First-principles data

At the M06-SX level, Sc6MnZnN2 in R32 shows a largest spin moment on one atom of 4.474 μB.

At the BEEF-vdW level, CoBaSeSO8 in Cm (++− spin pattern) shows a largest spin moment on one atom of 2.620 μB.

At the HSE12 level, CrFCl2 in Immm shows a largest spin moment on one atom of 2.938 μB.

According to r2SCAN, MoCrLa2O8 in C2 (+2% strain applied along the [001] axis) has a largest spin moment on one atom of 1.611 μB.

At the HSE06 level, BiIrSr2O6 in P-1 (fixed Ba2IrBiO6 cell) shows a largest spin moment on one atom of 1.058 μB.

At the PBE0-1/3 level, PuF3 (plutonium trifluoride) in P6_3/mmc shows a largest spin moment on one atom of 4.972 μB.

At the BLYP level, wolframite-type nickel molybdate (remark: not the ground state) shows a largest spin moment on one atom of 1.499 μB. In the lab, NiMoO4 (C2/m) shows an ordered moment of 1.62 μB (for Ni, 1.5 K, neutron powder diffraction).

According to r2SCAN, VCa2O4 in Fd-3m has a largest spin moment on one atom of 0.838 μB.

According to PBE, CoRbCsAs2 in Cmcm has a largest spin moment on one atom of 1.110 μB.

At the HSE06 level, Mn2PbSeTe2 in P3m1 (remark: not the ground state) shows a largest spin moment on one atom of 4.555 μB.

According to HSE06, EuCsS2 in P6_3/mmc has a largest spin moment on one atom of 6.008 μB.

According to r2SCAN, VBiCl6 in R-3 (-2% strain applied along the [0001] axis) has a largest spin moment on one atom of 1.859 μB, an energy relative to the unstrained cell of 1.449 meV/atom and a uniaxial stress, positive in tension of -0.844 GPa.

At the r²SCAN+rVV10 level, a Ti2V2O7(0 1 0) slab in P-1 (film 5.0 angstroms in thickness) shows a largest spin moment on one atom of 1.526 μB.

At the M05-2X level, GdRbTe2 in R-3m shows a largest spin moment on one atom of 7.016 μB.

According to HSE12s, a CrLaF6(0 0 1) slab in Fm-3m (film 12.6 angstroms in thickness) has a largest spin moment on one atom of 2.601 μB.

According to r2SCAN, the (110) surface of Rb2VF2Cl4 in C2/m (11.2 Å film) has a largest spin moment on one atom of 0.800 μB.

At the BLYP+U+SOC level, AmLaI6 in P-6 (superlattice with 1/1 periodicity) shows a largest spin moment on one atom of 5.642 μB and a largest orbital moment on one atom, in size of 2.322 μB.

At the HSE06 level, VTiCs4F10 in C2/m (fixed Rb4TiVF10 cell) shows a largest spin moment on one atom of 1.876 μB.

At the r2SCAN level, ZrNiO3 in R-3 ((10-10) biaxial strain, ε = +0.5%) shows a largest spin moment on one atom of 1.688 μB, an energy relative to the unstrained cell of 0.419 meV/atom and a mean in-plane stress, positive in tension of 1.174 GPa.

According to HSE06, FeMnRb2C6N6 in Fm-3m has a largest spin moment on one atom of 1.006 μB.

According to r2SCAN, a NdRbS2(11-20) slab in R-3m (film 4.1 angstroms in thickness) has a largest spin moment on one atom of 2.715 μB.

At the HSE06 level, CrTiLi2Se4 in P2/m shows a largest spin moment on one atom of 3.196 μB.

According to PBEsol+SOC, Y2NiGeO6 in R-3 has a largest spin moment on one atom of 1.532 μB and a largest orbital moment on one atom, in size of 0.141 μB.

At the HISS level, an alpha-manganese dioxide(1 1 0) slab (film 20.6 angstroms in thickness) (remark: not the ground state) shows a largest spin moment on one atom of 2.803 μB.